First-principles data

Calculations on LiInSb<sub>4</sub> in F222, no. 22 with r2SCAN+rVV10 yield a volume of 31.0 Å³ per atom.
With DFT-r2SCAN, we obtain for YAlCu2O2Se2 in P4mm a volume of 15.3 Å³ per atom.
Calculations on FeIn<sub>2</sub>CrO<sub>6</sub> in R3, no. 146 with DFT-HSE06 yield a volume of 11.1 Å³ per atom.
With DFT-r2SCAN, we obtain for Y<sub>2</sub>NiAuC in P4/mmm, no. 123 a volume of 18.2 Å³ per atom.
Calculations on PbMgSe<sub>2</sub> in P4/mmm, no. 123 (P-1 configuration, 67% heteroatomic pairs) with DFT-r2SCAN yield a volume of 25.6 Å³ per atom.
When LaOCl (P4/nmm) is measured, the volume is 19.46 Å³/atom (diffraction). Calculations on tetragonal LaOCl in P4/nmm, no. 129 with MS2 yield a volume of 19.3 Å³ per atom.
Calculations on Hf<sub>3</sub>IrAu<sub>2</sub>Al<sub>3</sub> in P-62m, no. 189 with DFT-r2SCAN yield a volume of 17.8 Å³ per atom.
With MACE-MPA-0 (machine-learned potential), we obtain for Nb<sub>2</sub>NiSi<sub>2</sub> in C2/m, no. 12 a volume of 14.2 Å³ per atom.
With DFT-PBEsol, we obtain for InAl<sub>2</sub>P<sub>3</sub> in P3m1, no. 156 (P = 2 GPa) a volume of 21.5 Å³ per atom.
With DFT-r2SCAN, we obtain for Ba<sub>8</sub>Ag<sub>2</sub>P in C2/m, no. 12 a volume of 52.0 Å³ per atom.
With DFT-r2SCAN, we obtain for Co3Ni13 in Amm2 a volume of 10.6 Å³ per atom.
With vdW-DF3-opt2, we obtain for HfSe<sub>5</sub> in Cmcm, no. 63 a volume of 25.7 Å³ per atom.
Calculations on IrRhNi<sub>2</sub>Al<sub>4</sub> in R-3m, no. 166 with r2SCAN+rVV10 yield a volume of 12.6 Å³ per atom.
With DFT-HSE06, we obtain for Ir<sub>3</sub>Si in P4/mmm, no. 123 a volume of 13.5 Å³ per atom.
Calculations on Cu<sub>2</sub>GeO<sub>3</sub> in Cc, no. 9 with MACE-MPA-0 (machine-learned potential) yield a volume of 13.0 Å³ per atom.
With DFT-r2SCAN, we obtain for Cu2Cd Laves phase in P63/mmc a volume of 14.3 Å³ per atom.
Experiment gives InTaO4 (P2/c) a volume of 11.98 Å³/atom (diffraction). With r2SCAN+rVV10, we obtain for wolframite InTaO<sub>4</sub> in P2/c, no. 13 a volume of 12.0 Å³ per atom.
Calculations on C<sub>13</sub>H<sub>10</sub>N<sub>4</sub>Te<sub>5</sub> in C2, no. 5 (+1.5% (010) biaxial strain) with PET-OMAD-S+D3(BJ) (machine-learned potential) (remark: doubtful: it relaxed to a cell whose proportions differ from the given one's by over 8%) yield a volume of 13.9 Å³ per atom.
Calculations on GaTaO<sub>4</sub> in Cmmm, no. 65 with SevenNet-0 (machine-learned potential) yield a volume of 11.2 Å³ per atom.
With DFT-r2SCAN, we obtain for Cs<sub>2</sub>RbKH<sub>4</sub> in P4/mmm, no. 123 a volume of 29.2 Å³ per atom.
With r2SCAN+U, we obtain for LiVO<sub>3</sub> in P2<sub>1</sub>/c, no. 14 a volume of 11.8 Å³ per atom.
Calculations on SiB2N3 in P-6 with DFT-r2SCAN yield a volume of 10.4 Å³ per atom.
Experiment gives KSnF3 (P-1) a volume of 19.00 Å³/atom (293 K, diffraction). With PET-MAD-S 1.6+D3(BJ) (machine-learned potential), we obtain for KSnF3 in P21/m a volume of 18.9 Å³ per atom.
With DFT-r2SCAN, we obtain for BaBe<sub>2</sub>S<sub>3</sub> in Cmcm, no. 63 a volume of 20.1 Å³ per atom.